compound & space group & functional & remark & result & experiment \\
\hline
V5GaC2 & Immm & r²SCAN & - & elastic modulus c$_{11}$ 380 GPa; elastic modulus c$_{12}$ 146 GPa; elastic modulus c$_{13}$ 134 GPa; elastic modulus c$_{22}$ 433 GPa; elastic modulus c$_{23}$ 144 GPa; elastic modulus c$_{33}$ 417 GPa & - \\
CoMg$_4$Sn & Immm, no. 71 & r²SCAN & - & zz component of the Co electric-field-gradient tensor in its principal axis system 2.96 ×10²¹ V/m²; EFG asymmetry parameter η at the Co site 0.71; absolute value of the nuclear quadrupole coupling constant of cobalt 30.0 MHz; highest nuclear quadrupole resonance frequency of cobalt 6.09 MHz; zz component of the Sn electric-field-gradient tensor in its principal axis system -5.66 ×10²¹ V/m²; EFG asymmetry parameter η at the Sn site 0.17 & - \\
Nb$_6$SnV & Pm$\bar{3}$, no. 200 & r²SCAN & metallic, and in good metals electrons carry most of the heat & B/G 2.10; longitudinal sound velocity 5.77 km/s; shear sound velocity 3.11 km/s; average sound speed v$_{avg}$ 3.47 km/s; Debye temp. 395 K; κ$_{ph}$,min 0.97 W/m-K & - \\
Br$_6$Ge$_2$KNa & C2/c, no. 15 & r2SCAN+rVV10 & - & formation energy relative to the convex hull 48 meV/atom; cohesive energy of the solid 2.97 eV atom⁻¹; theoretical density 3.72 g/cm3 & - \\
CaTe$_4$Y$_2$ & P2/m, no. 10 & r2SCAN and r2SCAN+rVV10 & - & static ε$_r$ 14 & - \\
orthorhombic-I HfO2 & Pbca & r²SCAN & - & Hf RMS displacement per axis at 0 K 0.026 Å; O RMS displacement per axis at 0 K 0.051 Å & - \\
Al$_2$Bi$_2$O$_3$Sr$_3$ & P$\bar{6}$2c, no. 190 & r2SCANh & - & ΔE$_f$ -2.2 eV atom⁻¹ & - \\
Al$_3$AsBP$_3$ & Pmm2, no. 25 & r²SCAN & - & lowest optical phonon frequency at Γ (imaginary shown as negative) 100.4 cm^-1; directionally averaged lattice thermal conductivity κ$_L$ at 300 K 34.13 W/m-K; average lattice thermal conductivity of the isotopically pure crystal at 300 K 34.24 W/m-K & - \\
Ca2AuZn3Ge4 & P-4m2 & r²SCAN & - & real dielectric function ε$_1$(633 nm) 2.0; absorptive part ε$_2$ of the complex permittivity for 633 nm light 20 & - \\
KInVCl6 & P-31c & HSE06 & - & theoretical band-gap energy 3.0 eV & - \\
NiRh2S4 & C2/m & r²SCAN & - & ΔE$_f$ -0.5 eV atom⁻¹ & - \\
lithium phosphinate & C2/m, no. 12 & r2SCAN+rVV10 & has imaginary modes; without LO-TO splitting & highest optical phonon frequency at Γ 2407 cm^-1 & - \\
benitoite-type Ge$_3$O$_9$TaTl & - & r²SCAN & - & atomic volume 16 Å³ per atom & volume = 15.50 Å³/atom (diffraction) \\
PbSrTe$_4$Zn$_2$ & P2/m, no. 10 & HSE12s & doubtful: the gap is so narrow that the bands may be crossed or inverted & theoretical min. direct gap 0.892 eV & - \\
MnTaVO6 & P-31c & r2SCAN+U & - & incompressibility 132 GPa & - \\
GaGeIr & F$\bar{4}$3m, no. 216 & r²SCAN & - & σ$_{abs}$/V for a small spherical nanoparticle in water at λ = 400–700 nm 21 μm²/μm³; σ$_{abs}$/V for a small spherical nanoparticle in water at λ = 700–1350 nm 3.3 μm²/μm³ & - \\